{"formula": "Na2YScSeS3", "sg": "#6", "xc": "PBE0", "calculated direct band gap [eV]": 3.464}
{"formula": "SrCu2GeSb2", "sg": "P-3m1", "case": "-1% biaxial strain in the (0001) plane", "xc": "HSE", "remark": "doubtful", "calculated direct band gap [eV]": 0.492}
{"formula": "hafnium trisulfide (HfS3)", "sg": "#11", "case": "-3% uniaxial strain parallel to [100]", "xc": "SCAN0", "calculated direct band gap [eV]": 2.957, "observed": "HfS3 (monoclinic ZrSe3-type, P21/m): smallest direct gap = 2.3 eV (nanostructure, UV-vis-NIR absorption)"}
{"formula": "alpha-strontium metasilicate", "sg": "#15", "xc": "DFT-LDA", "calculated direct band gap [eV]": 4.593}
{"formula": "Rb2Zn2AsSb", "sg": "P-6m2", "case": "on the lattice of K2Zn2AsSb", "xc": "mBJ", "calculated direct band gap [eV]": 0.810}
{"formula": "RbHI2", "sg": "C2/c", "case": "on the lattice of CsHI2", "xc": "r2SCAN+rVV10", "calculated direct band gap [eV]": 4.439}
{"formula": "SrTiN2O8", "sg": "C2/c", "case": "-3.6% biaxial strain in the (100) plane", "xc": "TASK", "calculated direct band gap [eV]": 2.922}
{"formula": "tin germanide (SnGe5)", "sg": "#156", "case": "under 4.5 GPa", "xc": "HSE", "remark": "doubtful", "calculated direct band gap [eV]": 0.210}
{"formula": "lanthanum molybdenum oxide (La2MoO6)", "sg": "#121", "xc": "WC", "calculated direct band gap [eV]": 3.676, "observed": "band gap = 3.65 eV (powder, absorption edge from reflection spectrum)"}
{"formula": "ordered In0.25Ga0.75P0.75As0.25", "sg": "#8", "xc": "HSE", "calculated direct band gap [eV]": 1.797}
{"formula": "calcium nickel fluoride (CaNiF6)", "sg": "#148", "case": "+4.5% uniaxial strain parallel to [1-100]", "xc": "OFR2", "calculated direct band gap [eV]": 1.803}
{"formula": "C10H10Br4", "sg": "#14", "case": "under 2 GPa", "xc": "HSE06+D3(BJ)", "calculated direct band gap [eV]": 3.811}
{"formula": "Ba2AgP", "sg": "R-3m", "xc": "DD-RSH-CAM", "calculated direct band gap [eV]": 1.362}
{"formula": "ordered Ga2S2Te0.5Se0.5", "sg": "#44", "xc": "LAK", "calculated direct band gap [eV]": 2.706}
{"formula": "Al6Te2Se3S", "sg": "P3m1", "case": "+1% biaxial strain in the (0001) plane", "xc": "PBEsol+D3", "calculated direct band gap [eV]": 1.391}
{"formula": "scandium(III) selenide (Sc2Se3)", "sg": "#62", "case": "biaxial ε_∥ = +3%, (001) plane", "xc": "PBE0+SOC", "calculated direct band gap [eV]": 1.543, "ΔE vs. the undeformed cell [meV atom⁻¹]": 15.72, "mean in-plane stress σ_∥ (positive = tensile) [GPa]": 3.742, "observed": "unstrained Sc2Se3 (Fddd): band gap = 2.13 eV"}
{"formula": "titanium hafnium sulfide (TiHf2S6)", "sg": "#162", "xc": "rev-vdW-DF2", "calculated direct band gap [eV]": 0.992}
{"formula": "cesium sodium telluride (CsNaTe)", "sg": "#187", "xc": "DD-RSH-CAM", "calculated direct band gap [eV]": 3.125}
{"formula": "ordered Sc0.5Al0.5N", "sg": "#123", "case": "biaxial ε_∥ = +3.6%, (001) plane", "xc": "GW (G0W0 from PBE)", "calculated direct band gap [eV]": 1.772}
{"formula": "ordered Ge0.1Si0.9", "sg": "#44", "xc": "HSE", "calculated direct band gap [eV]": 1.391}
{"formula": "ordered Hg0.5Cd0.5C2N2S2", "sg": "#82", "case": "-1.5% uniaxial strain parallel to [100]", "xc": "r²SCAN", "calculated direct band gap [eV]": 2.925, "observed": "unstrained Hg0.5Cd0.5C2N2S2 (I-4): band gap = 3.27 eV"}
{"formula": "NaAgGe2H6", "sg": "Pm", "xc": "SCAN0", "calculated direct band gap [eV]": 3.677}
{"formula": "zinc iridium selenide (ZnIr2Se4)", "sg": "#227", "xc": "HSE", "calculated direct band gap [eV]": 1.725}
{"formula": "TiGeO4", "sg": "I-4m2", "case": "-3% biaxial strain in the (001) plane", "xc": "HSE", "calculated direct band gap [eV]": 4.462, "ΔE vs. the undeformed cell [meV atom⁻¹]": 20.72, "mean in-plane stress σ_∥ (positive = tensile) [GPa]": -10.23}
{"formula": "Br", "sg": "Cmce", "xc": "r2SCANh", "calculated direct band gap [eV]": 2.398}
{"formula": "Ti2N2S", "sg": "#36", "case": "+1% uniaxial strain parallel to [001]", "xc": "evGW0@PBEsol", "calculated direct band gap [eV]": 3.178}
{"formula": "Li2InGaO4", "sg": "I-4", "case": "at 6 GPa", "xc": "DFT-LDA", "calculated direct band gap [eV]": 2.372}
{"formula": "Mg6S3SeTe2", "sg": "Cm", "xc": "PBE0", "calculated direct band gap [eV]": 3.328}
{"formula": "chalcopyrite cadmium silicon phosphide", "xc": "r2SCAN0+SOC", "calculated direct band gap [eV]": 2.803, "observed": "smallest direct gap = 2.65 eV (298 K)"}
{"formula": "ordered Mg0.8Zn0.2Se", "sg": "#160", "xc": "PBEsol+U", "calculated direct band gap [eV]": 1.967}
{"formula": "Li-Lu-Ni-Sn compound LiLuNiSn", "sg": "#216", "case": "biaxial ε_∥ = -1%, (001) plane", "xc": "GGA-PBEsol", "calculated direct band gap [eV]": 0.946}
{"formula": "Cd4MgPbSe4Te2", "sg": "#25", "case": "under 3 GPa", "xc": "HSE", "calculated direct band gap [eV]": 1.895}